DFT results

r2SCAN+rVV10 predicts that UZrSe<sub>4</sub> (C2/m) has an energy above hull of 55 meV/atom, a cohesive energy of 5.29 eV/atom, a states at Fermi level of 0.38 per eV per atom, an unenhanced Sommerfeld coefficient of 5.40 mJ/(mol K²), a density of 6.26 g/cm³ and a formation energy with spin-orbit coupling of -1.494 eV/atom.
r2SCAN meta-GGA gives Ca<sub>3</sub>Pt<sub>9</sub>SiB<sub>2</sub> (P-3m1) an energy above hull of 96 meV/atom, a cohesive energy of 5.75 eV/atom, a states at Fermi level of 0.27 per eV per atom, an unenhanced Sommerfeld coefficient of 9.6 mJ/(mol K²), a density of 12.69 g/cm³ and a formation energy with spin-orbit coupling of -0.747 eV/atom.
r2SCAN meta-GGA gives YPd<sub>4</sub>In<sub>2</sub>Ga (R-3m) an energy above hull of 72 meV/atom, a cohesive energy of 4.21 eV/atom, a states at Fermi level of 0.41 per eV per atom, an unenhanced Sommerfeld coefficient of 7.68 mJ/(mol K²) and a density of 9.48 g/cm³.
r2SCAN meta-GGA predicts that LaAuAl<sub>3</sub> (I4mm) has an energy above hull of 0.0 meV/atom, a cohesive energy of 4.35 eV/atom, a states at Fermi level of 0.24 per eV per atom, an unenhanced Sommerfeld coefficient of 2.80 mJ/(mol K²), a density of 6.64 g/cm³ and a formation energy with spin-orbit coupling of -0.743 eV/atom. As measured, it has a Sommerfeld coefficient of 3.24 mJ/(mol K²) (from the heat capacity, on a polycrystal).
r2SCAN meta-GGA gives FePd<sub>2</sub>Pt (P4/mmm) an energy above hull of 77 meV/atom, a cohesive energy of 4.77 eV/atom, a states at Fermi level of 0.67 per eV per atom, an unenhanced Sommerfeld coefficient of 6.28 mJ/(mol K²), a density of 13.35 g/cm³ and a formation energy with spin-orbit coupling of -0.131 eV/atom.
r2SCAN meta-GGA predicts that PdIr5S8 (F-43m) has an energy above hull of 92 meV/atom, a cohesive energy of 4.92 eV/atom, a states at Fermi level of 0.47 per eV per atom, an unenhanced Sommerfeld coefficient of 15.4 mJ/(mol K²), a density of 9.12 g/cm³ and a formation energy with spin-orbit coupling of -0.396 eV/atom.
r2SCAN meta-GGA predicts that Fe4CuZn4 (I4/mmm) has an energy above hull of 33 meV/atom, a cohesive energy of 3.18 eV/atom, a states at Fermi level of 0.43 per eV per atom, an unenhanced Sommerfeld coefficient of 9.18 mJ/(mol K²) and a density of 8.07 g/cm³.
r2SCAN meta-GGA predicts that BiTi<sub>8</sub>O<sub>7</sub> (Cmmm) has an energy above hull of 28 meV/atom, a cohesive energy of 6.18 eV/atom, a states at Fermi level of 0.44 per eV per atom, an unenhanced Sommerfeld coefficient of 16.6 mJ/(mol K²), a density of 5.89 g/cm³ and a formation energy with spin-orbit coupling of -2.451 eV/atom.